First-principles data

cubic GeTe(111)/Ag₂BaSnSe₄(010) stack
functional: r2SCAN+rVV10 with HSE06 band edges
valence offset (film less substrate): 0.66 eV
conduction offset (film less substrate): 0.07 eV

ordered RuSe$_{0.5}$S$_{1.5}$ (P2$_{1}$), p-type conduction
functional: r2SCAN+SOC
remark: The undoped crystal's own electrons and holes change the coefficient by 10 μV/K or more up to 10¹⁸ per cm³ at 600 K and up to 10²⁰ at 900 K, and the second set's often at heavier doping and lower temperature too. Those values, of which some even have their sign reversed, hang on the gap, and on giving electrons and holes the same relaxation time. r2SCAN usually makes a gap too narrow. HSE06 gives these bands a gap of 1.45 eV
Seebeck coefficient at 600 K (doping 1e+18 per cm³): 468 μV/K
Seebeck coefficient at 600 K (doping 1e+19 per cm³): 641 μV/K
Seebeck coefficient at 600 K (doping 1e+20 per cm³): 448 μV/K
Seebeck coefficient at 600 K (doping 1e+21 per cm³): 254 μV/K

RbNaAg2Se2 (P-3m1)
functional: r2SCAN+rVV10
energy above hull: 21 meV/atom
cohesive energy: 3.04 eV/atom
density: 5.38 g/cm³

ordered In$_{0.2}$Al$_{0.8}$P(100) surface (I$\bar{4}$), slab thickness = 17.5 Å
functional: hybrid DFT (HSE06)
calculated band gap: 1.4 eV

Cs2InVI6 (C2/m)
functional: r2SCAN+U+rVV10
electron mass (at 3° from a): 1.4 m_e
electron mass (along b): 4.3 m_e
electron mass (at 3° from the normal to the ab plane): 32 m_e

ordered Zr$_{0.5}$Ti$_{0.5}$NbI$_{6}$ (C2/m)
functional: rev-vdW-DF2
magnetic moment: 0.0 μB per atom

Sc$_{9}$In$_{2}$Al (P4/mmm)
functional: DFT (r2SCAN)
bulk modulus: 66 GPa

MnFe$_{3}$B$_{4}$ (Pm), double counting: fixed, bands: r2scan, kelvin: 600
functional: r2SCAN+DMFT at 600 K with a fixed double counting
magnetic ions' share of the states at the poorer edge of the gap by DMFT, taken as 0 if there is no gap or a wide band sets it: 0.00 %

Ta$_{3}$Fe (P4/mmm)
functional: DFT (r2SCAN)
bulk modulus: 203 GPa

ordered GeSe$_{0.25}$S$_{0.75}$ (P$\bar{1}$)
functional: r2SCAN+rVV10
shear modulus: 22.4 GPa
Young's modulus: 53.8 GPa
Poisson ratio: 0.20
density: 4.44 g/cm³
hydrostatic bulk modulus: 25.8 GPa
universal anisotropy index: 1.6

Mg3Al2Se6 (R3)
functional: hybrid DFT (HSE06)
calculated least direct gap: 3.19 eV
calculated band gap with spin-orbit coupling: 3.13 eV

orthorhombic bismuth triborate, $\mathrm{V_{Bi}}$ defect
functional: r2SCAN with HSE06 band edges
remark: further charges may be stable
emission width at 300 K (electron capture at charge -2): 0.85 eV

uzonite (tetraarsenic pentasulfide)
functional: r2SCAN+D4
formation energy: -0.2 eV per atom

CoFeF4 (P21/c), at 300 K
functional: r2SCAN+U
cubic forces at classical thermal displacements percent of harmonic: 23
four phonon percent of heat carrying phonons scattering: 13
tunnelling percent of conductivity: 7

rhombohedral chromium(III) selenide
functional: HSEsol
largest spin moment on one atom: 3.287 μB
lab value: ordered moment = 2.6 μB (for Cr, 6.5 K, quoted from the magnetic structure study of Adachi et al.)

cubic perovskite BaPaO$_{3}$
functional: DFT (r2SCAN)
density: 7.64 g/cm³
energy above competing phases: 57 meV/atom
cohesive energy: 6.84 eV/atom